Simulation summary

r2SCAN meta-GGA gives CaBAsO5 (No. 144) a shear modulus of elasticity of 57 GPa and a tensile modulus of 144 GPa.

r2SCAN meta-GGA predicts that Ba8Sr8Ga16O39(O2) (P1) (no spin) has a density of 5.31 g/cc.

r2SCAN meta-GGA predicts that MgZrN2 (No. 62) has a root-mean-square displacement of Mg along one axis at 0 K of 0.050 Å, a root-mean-square displacement of Zr along one axis at 0 K of 0.032 Å and a root-mean-square displacement of N along one axis at 0 K of 0.053 Å.

r2SCAN meta-GGA gives orthorhombic perovskite CaHfO3 an electron Fröhlich coupling constant of 2.81, an Eb (electron polaron) of 210 meV, a Fröhlich polaron coupling constant for holes of 3.51, a stabilisation energy of the hole polaron of 266 meV and an effective LO phonon energy ħω_LO of 72 meV.

r2SCAN + SOC predicts that mobile electrons in xenotime TmPO4 has an absolute Seebeck coefficient S(T = 900 K) at doping level N = 1e+18 cm⁻³ of -794 uV/K, an absolute Seebeck coefficient S(T = 900 K) at doping level N = 1e+19 cm⁻³ of -596 uV/K, an absolute Seebeck coefficient S(T = 900 K) at doping level N = 1e+20 cm⁻³ of -400 uV/K and an absolute Seebeck coefficient S(T = 900 K) at doping level N = 1e+21 cm⁻³ of -213 uV/K.

r2SCAN+rVV10 gives TlBiTe2 (R-3m) an E_above_hull of 0.0 meV/atom, a cohesive energy of 2.82 eV per atom, a density of 8.00 g/cc and a formation energy with SOC of -0.262 eV per atom. In experiments on it, the density is 8.06 g/cm³.

r2SCAN+rVV10 gives Sc2Se5O13 (No. 2) an E_above_hull of 0.0 meV/atom, a cohesive energy of 4.57 eV per atom and a density of 4.36 g/cc.

r2SCAN+rVV10 predicts that LaInO3 (No. 73) has an atomic volume of 15.6 Å³/atom. In experiments on LaInO3 (Pnma), the volume is 13.97 Å³/atom (295 K, diffraction).

r2SCAN meta-GGA gives the Tl2Cd23Be5S30(102) surface (No. 1) a surface energy per unit area of 0.53 J m⁻².

r2SCAN meta-GGA predicts that YAuO2 (P63/mmc) has an E_above_hull of 59 meV/atom, a cohesive energy of 5.75 eV per atom, a density of 8.00 g/cc and a formation energy with SOC of -2.436 eV per atom.

r2SCAN meta-GGA predicts that Y3MnGaS7 (No. 173) (for T = 300 K) has a lattice thermal conductivity along the a axis of 1.5 W/mK, a lattice thermal conductivity κl in the b direction of 1.5 W/mK and a lattice part of the thermal conductivity along c of 2.6 W/mK.

r2SCAN+rVV10 predicts that the ZrMo2(100)/Ca3Ti2O7(100) interface (remark: this method failed a lab check: work of separation) has a work of separation of 2.11 J m⁻².

r2SCAN meta-GGA gives Pd6AlSb (No. 38) a mean density of states in a window of roughly ±0.4 eV centred on EF of 0.432 states/eV per atom and an energy relative to the P4/mmm ordering of 2.757 meV/atom.

r2SCAN meta-GGA gives PtS (No. 84) a cohesive energy with SOC of 4.52 eV per atom. In the lab, PtS (P42/mmc) shows a cohesive energy of 4.83 eV per atom.

r2SCAN+rVV10 gives C2H5N5 (No. 144) an average QTAIM atomic volume of C of 7.5 Å³, an average QTAIM atomic volume of H of 3.9 Å³ and an average QTAIM atomic volume of N of 13.3 Å³.

r2SCAN meta-GGA predicts that La3Pt2Al9 (No. 71) has a number of 3p electrons per aluminum atom in filled states of 2.2 and a DOS-weighted average of E − EF over occupied Al 3p states of -3.04 eV.

r2SCAN meta-GGA predicts that LiBeH3 (No. 2) has a mh* at 14° from [111] of 0.82 mₑ, a mh* at 19° from [1−11] of 2.7 mₑ and a mh* at 22° from [10−1] of 9.9 mₑ.

r2SCAN meta-GGA gives Y4Ru2Ag (No. 166) a worst-axis ρ0λ of 23.8 ×10⁻¹⁶ Ω m².

r2SCAN+U predicts that Mn2TiO4 (P4322) has a linear pressure coefficient of Eg of -20.0 meV/GPa, a calculated ∂Eg/∂(ln V) of 3.11 eV, a calculated logarithmic volume derivative of the minimum direct bandgap of 3.60 eV, a volume scaling exponent of the magnetic moment of 0.13 and a modulus of hydrostatic compression of 156 GPa.

HSE06 hybrid DFT gives C6H8N2O2 (No. 14) a calculated band gap of 3.08 eV.

r2SCAN meta-GGA gives Rb2U3O8(TeO3)2 (No. 2) an electronic dielectric constant of 3.63, an ionic part of the relative permittivity of 11.5, a n of 1.91, a birefringence δ of 0.346, a below-bandgap Fresnel reflectance of 0.097 and an electronic polarizability αe of 42.5 Å³ per formula unit.

HISS+SOC predicts that the Hf2PtGa2(001) surface (No. 12) (film 8.6 angstroms in thickness) has a calculated band gap of 0.00 eV.

rMS-RPBEl gives La3GeTe2 (No. 164) an atomic volume of 33.2 Å³/atom.

r2SCAN meta-GGA predicts that Sc5MgNi6 (No. 71) has an unscreened Drude plasma energy of 4.89 eV, a minimum unscreened ħω_p over polarizations of 4.54 eV, a lowest bulk plasmon energy of 13.39 eV, a localized surface plasmon resonance quality factor −ε1/ε2 at 633 nm of 0.32, a solar absorptance at zero transmittance of 38 % and a luminous transmittance of a 10 nm thick film of 48 %.

r2SCAN+U+rVV10 gives CsMnCl3 (R-3m) (remark: without LO-TO splitting) a highest phonon wavenumber at q = 0 (without LO–TO splitting) of 293 cm⁻¹.

HSE06 + SOC gives the AlAs1−xSbx (x = 0.625)/InxGa1−xAs (x = 0.9375) interface, coherently strained to (001)-oriented GaSb an Ec(In0.9375Ga0.0625As) - Ec(AlAs0.375Sb0.625) of -1.139 eV, an Ev(AlAs0.375Sb0.625) - Ev(In0.9375Ga0.0625As) of 0.053 eV, a calculated energy gap of AlAs0.375Sb0.625 of 1.326 eV and a calculated energy gap of In0.9375Ga0.0625As of 0.241 eV.

PBEsol+DMFT predicts that CrTa4NbSi6 (P2/m) has a largest long-lived d-shell local moment in the paramagnetic state of 2.756 μB and a maximum equal-time d-shell moment of 3.144 μB.

r2SCAN+rVV10 gives As2Te (No. 164) (remark: metallic, and in good metals electrons carry most of the heat) a B/G ratio of 1.49, a P-wave velocity VP of 3.55 km/s, a sound velocity vT (shear mode) of 2.11 km/s, an average sound speed v_avg of 2.34 km/s, a θ_Debye of 238 K and a κ_min of 0.51 W/mK.

DFT (PBEsol) predicts that CsYTe2 (No. 160) has a second-order elastic constant C33 of 58.86 GPa, a second-order elastic constant C44 of 17.75 GPa, a ν_VRH of 0.265, a vL (polycrystal) of 3.122 km/s, a S-wave velocity of the polycrystalline material of 1.766 km/s and an elastic Debye temperature θD of 174.0 K.

r2SCAN shifted to the HSE06 gap gives FeSc7Cl12 (No. 148) a calculated energy difference ΔE (absorption onset minus band gap) of 0.03 eV, an absorption coefficient at 589 nm from direct transitions of 8.7 per μm and a maximum theoretical PV efficiency for a 0.5-micrometer-thick absorber (direct absorption only) of 11.1 %.

r2SCAN meta-GGA predicts that Hf2Co2Ir2InAl (No. 115) (remark: metallic, and in good metals electrons carry most of the heat) has a B/G ratio of 2.19, a P-wave velocity VP of 4.78 km/s, a sound velocity vT (shear mode) of 2.55 km/s, an average sound speed v_avg of 2.84 km/s, a θ_Debye of 339 K and a κ_min of 0.88 W/mK.

PBE0 predicts that an In_Ga-Va_Ga pair in beta-Ga2O3 (No. 12) (remark: In_Ga–v_Ga(+1) can rearrange into a lower defect; In_Ga–v_Ga can rearrange into a lower defect; the host may rearrange around In_Ga–v_Ga(+1)) has a (+1/0) donor level above the valence band of 1.17 eV.